The first ionisation energy is 865 kJ/mol for Ir, 864 kJ/mol for Pt, 890 kJ/mol for Au and 1007 kJ/mol for Hg.